Simulation summary

Task: estimate the r²SCAN result for a Ta-on-Hf substitution next to interstitial N in monoclinic HfO₂ (remark: Ta_Hf–N_i(-2) can rearrange into a lower defect; Ta_Hf–N_i can rearrange into a lower defect; N_i(-3) can rearrange into a lower defect; the host may rearrange around N_i(-3); N_i can rearrange into a lower defect).
Answer: pair binding energy for (Ta_Hf–Nᵢ)[2-] from Ta_Hf[+] + Nᵢ[3-] (positive means attraction) 1.06 eV

Task: estimate the r²SCAN result for cubic FeN [F4̄3m, no. 216].
Answer: B0 168 GPa
When FeN (P63/mmc) is measured, the bulk modulus is 185 GPa (single crystal, single-crystal synchrotron XRD in a diamond anvil cell).

Task: estimate the r²SCAN result for triclinic CsBiCuF₆ [P1, no. 1].
Answer: effective mass of electrons at an angle of 10° to [110] 6.8 m0 and effective mass of electrons at an angle of 10° to [11̄0] 17 m0

Q: What does GGA-PBEsol give for trigonal KLiZnTe₂ [P3m1, no. 156] (remark: doubtful)?
A: The static dielectric constant κ is 10.

Task: estimate the r2SCAN+SOC result for conduction-band electrons in monoclinic LaVO₄ [P2₁/c, no. 14] (remark: The electrons are so heavy that they may hop rather than move in bands, which the calculation assumes).
Answer: S at carrier concentration 1e+18 cm⁻³ and T = 900 K -853 μV K⁻¹, S at carrier concentration 1e+19 cm⁻³ and T = 900 K -655 μV K⁻¹, S at carrier concentration 1e+20 cm⁻³ and T = 900 K -456 μV K⁻¹ and S at carrier concentration 1e+21 cm⁻³ and T = 900 K -258 μV K⁻¹

Task: estimate the r2SCAN+rVV10 result for monoclinic Sc₃Te₄ [C2/m, no. 12].
Answer: B0 50 GPa

Task: estimate the TM result for TiPH [F-43m].
Answer: E_f -0.1 eV/atom

Task: estimate the r²SCAN result for crystalline Mo3Nb on amorphous ZrO2 with 2 O/nm² between them (remark: a learned potential made the glass; this method failed its lab check).
Answer: effective work function 3.904 eV

Task: estimate the r²SCAN result for NaAgInF6 [P42nm].
Answer: calculated minimum direct band gap 0.69 eV

Q: What does HSE06 give for interstitial F in Ba2Mg3F10 [C2/m]?
A: The ε(+/0) − Ev is 1.06 eV, the Ec − ε(+/0) is 8.43 eV, the ε(0/-) − Ev is 1.77 eV and the Ec − ε(0/-) is 7.72 eV.

Task: estimate the HSE06+SOC result for conduction-band electrons in cubic Th₃P₄ [I4̄3d, no. 220].
Answer: S at carrier concentration 1e+18 cm⁻³ and T = 300 K -394 μV K⁻¹, S at carrier concentration 1e+19 cm⁻³ and T = 300 K -204 μV K⁻¹, S at carrier concentration 1e+20 cm⁻³ and T = 300 K -66 μV K⁻¹ and S at carrier concentration 1e+21 cm⁻³ and T = 300 K -21 μV K⁻¹

Task: estimate the r²SCAN result for orthorhombic CaLaSi₃ [Cmcm, no. 63].
Answer: hyperbolic bandwidth 0.00 eV and average interband dielectric loss factor ε″ over the 800–2500 nm band 33

Task: estimate the r²SCAN result for orthorhombic TbVB₄ [Pbam, no. 55].
Answer: Im ε_inter at ħω = 3 eV 12 and Im ε_inter at ħω = 5 eV 9.7

Q: What does PET-OMat-S (machine-learned potential) give for triclinic Cd₂ZnC₁₀N₄O₈H₁₄Cl₄ [P1̄, no. 2]?
A: The V/N is 13 Å³ per atom.

Task: estimate the PET-OMAD-S (machine-learned potential) result for alpha-quartz SiO₂ [P3₂21, no. 154] ((0001) in-plane biaxial strain of +2%).
Answer: total energy per atom referenced to zero strain 2.615 meV atom⁻¹ and half-trace of the in-plane stress tensor (compression negative) 1.550 GPa

Q: What does r²SCAN give for Nb2Pd8As [Immm]?
A: The V/N is 16 Å³ per atom.

Task: estimate the HSE06 result for tetragonal ordered LaSb₀.₈As₀.₂ [I4/mmm, no. 139].
Answer: calculated bandgap energy 0.0 eV

Q: What does r2SCAN+D3(BJ)-ATM give for the (010) surface of TiSi3C4 [Cm] (6.3 Å film)?
A: The surface energy per unit area is 2.4 J/m2.

Task: estimate the GGA-PBEsol result for rhombohedral FePtF₆ [R3̄, no. 148] (remark: without LO-TO splitting).
Answer: ω_max(Γ) 521 cm⁻¹

Task: estimate the r2SCAN+rVV10 result for Fd-3m ZnRh2O4(110) on Pnma LaInO3(001).
Answer: work of separation W_sep 2.77 J/m2, shortest interatomic distance across the interface 1.94 Å and interfacial dipole energy 1.49 eV

Q: What does r²SCAN give for monoclinic ordered YAl₀.₅In₀.₅O₃ [Cm, no. 8] ((100) in-plane biaxial strain of -3%)?
A: The calculated bandgap energy is 3.5 eV.

Task: estimate the HSE06 result for Bi3ReO8 [I213].
Answer: calculated bandgap energy 3.9 eV

Q: What does HSE06 with r2SCAN's spin-orbit shift give for 1L-PtSe₂/1L-In2Se3-oct?
A: The calculated bandgap of In₂Se₃-oct is 1.50 eV and the calculated bandgap of PtSe₂ is 1.74 eV.

Q: What does r2SCAN+SOC give for orthorhombic CoB [Pnma, no. 62] (remark: The undoped crystal's own electrons and holes change the coefficient by 10 μV/K or more up to 10²¹ per cm³ at 300 K, up to 10²¹ at 600 K and up to 10²¹ at 900 K, and the second set's often at heavier doping and lower temperature too. Those values, of which some even have their sign reversed, hang on the overlap, and on giving electrons and holes the same relaxation time. r2SCAN can close a real gap. HSE06 gives these bands a gap of 0.11 eV)?
A: The a-axis electrical conductivity per relaxation time σ/τ of the undoped material at 300 K is 9.7 ×10¹⁸ per Ω m s, the a-axis electrical conductivity per relaxation time σ/τ of the undoped material at 600 K is 23 ×10¹⁸ per Ω m s, the a-axis electrical conductivity per relaxation time σ/τ of the undoped material at 900 K is 40 ×10¹⁸ per Ω m s, the undoped electrical conductivity over relaxation time along the b axis at 300 K is 9.6 ×10¹⁸ per Ω m s, the undoped electrical conductivity over relaxation time along the b axis at 600 K is 21 ×10¹⁸ per Ω m s and the undoped electrical conductivity over relaxation time along the b axis at 900 K is 33 ×10¹⁸ per Ω m s.

Task: estimate the HSE06 result for antisite Sb on the Se sublattice in monoclinic YSbSe₃ [P2₁/m, no. 11] (2e site (0.42, 0.25, 0.34)).
Answer: ε(0/-) − Ev 0.43 eV and Ec − ε(0/-) 0.91 eV

Q: What does r²SCAN give for rhombohedral Mg₂Pd₄AuTe [R3̄m, no. 166]?
A: The magnesium electric field gradient (Vzz) is 0.00 ×10²¹ V/m².

Q: What does r²SCAN give for hexagonal LaNi₂Pt₃ [P6/mmm, no. 191]?
A: The Ni quadrupolar coupling constant CQ (absolute value) is 6.12 MHz and the position of the highest-frequency peak in the nickel NQR spectrum is 3.06 MHz.

Q: What does GGA-PBEsol give for tetragonal CaYNi₂ [P4/mmm, no. 123]?
A: The V/N is 19 Å³ per atom.

Task: estimate the r²SCAN result for orthorhombic Ir₆GaAl₅ [Cmmm, no. 65].
Answer: N(EF) including spin-orbit coupling 0.20 per eV per atom

Q: What does r²SCAN give for rhombohedral Pt₃Cd₂Ga [R3̄m, no. 166]?
A: The bare conduction-electron plasma energy Ep is 4.40 eV, the lowest principal unscreened plasma frequency is 3.52 eV, the ħω of the lowest plasmon is 13.26 eV, the Q_LSP (−ε′/ε″) at 633 nm is 0.11, the solar absorptance of an opaque sample is 41 % and the daylight transmission at 10 nm thickness is 22 %.

Q: What does r²SCAN give for ZnIn2Ga8 [P4/mmm]?
A: The PDOS(EF) of zinc 3d orbitals per eV per atom of Zn is 0.016, the PDOS(EF) of indium 5s orbitals per eV per atom of In is 0.12, the PDOS(EF) of indium 5p orbitals per eV per atom of In is 0.29, the PDOS(EF) of gallium 4s orbitals per eV per atom of Ga is 0.088 and the PDOS(EF) of gallium 4p orbitals per eV per atom of Ga is 0.30.

Task: estimate the r2SCAN+rVV10 result for triclinic C₂₆H₄₆O₄ [P1̄, no. 2].
Answer: mean Bader basin volume V_Bader of C 8.4 Å3, mean Bader basin volume V_Bader of H 6.7 Å3 and mean Bader basin volume V_Bader of O 13.8 Å3